DFT results

RuAlC (space group P21/m) by DFT-PBEsol -> volume 12.1 Å³/atom
La1 P3 Pb1 S12 Si1 Sn2 (space group No. 1) by DFT-r2SCAN -> volume 23.8 Å³/atom
O5 Si2 Sn1 (space group No. 52) by DFT-HSE06 -> volume 14.0 Å³/atom
Ti3Ir (space group Cmcm) by optPBE-vdW -> volume 15.8 Å³/atom [expt.: Ti3Ir (Pm-3n): volume 15.64 Å³/atom (diffraction)]
Al1 Ir1 Li1 Ta1 (space group No. 216), +1.5% equibiaxial strain in (001) by PET-MAD-S 1.6 (machine-learned potential) -> volume 14.6 Å³/atom
Cd7 F4 O4 P2 S6 (space group No. 81) by r2SCAN+rVV10 -> volume 19.7 Å³/atom
Li2 Pa1 Se4 Ti1 (space group No. 10) by DFT-r2SCAN -> volume 21.5 Å³/atom
Rh4Cu2Ag3 (space group Immm) by DFT-r2SCAN -> volume 14.5 Å³/atom
Ir1 Mo2 Pd1 (space group No. 25) by DFT-r2SCAN -> volume 14.8 Å³/atom
Ag4 Au1 Te5 (space group No. 87) by r2SCAN+rVV10 -> volume 24.3 Å³/atom
P1 Rh1 Zr1 (space group No. 216) by BLYP -> volume 18.9 Å³/atom
Al1 Ca2 Rh3 (space group No. 166) by DFT-r2SCAN -> volume 17.7 Å³/atom
sulvanite-type Cu<sub>3</sub>TaTe<sub>4</sub> by r2SCAN+rVV10 -> volume 25.7 Å³/atom
Mo2 Nb1 (space group No. 139) by r2SCAN+SOC -> volume 16.3 Å³/atom
As2 Te1 Y3 (space group No. 164) by r2SCAN+rVV10 -> volume 25.9 Å³/atom
S2 Sc2 Te1 (space group No. 71) by DFT-PBEsol -> volume 24.1 Å³/atom
Te1 Zn1 (space group No. 62) by DFT-r2SCAN -> volume 29.5 Å³/atom [expt.: Te1 Zn1 (F-43m): volume 28.22 Å³/atom (diffraction)]
Mg3 Sr4 Zn2 (space group No. 12) by DFT-r2SCAN -> volume 33.4 Å³/atom
In1 Y3 (space group No. 71) by DFT-r2SCAN -> volume 29.9 Å³/atom
Cu1 Ni3 (space group No. 139) by DFT-r2SCAN -> volume 10.7 Å³/atom
Ca1 O1 by DFT-PBEsol -> volume 13.5 Å³/atom [expt.: volume 13.95 Å³/atom (298 K, diffraction)]
Ca1 Cr1 In5 (space group No. 123) by DFT-r2SCAN -> volume 24.5 Å³/atom
Ac1 Cd3 P3 (space group No. 194) by r2SCAN+rVV10 -> volume 25.0 Å³/atom
Ba1 Ge1 Si1 Zn2 (space group No. 44) by mBEEF -> volume 21.4 Å³/atom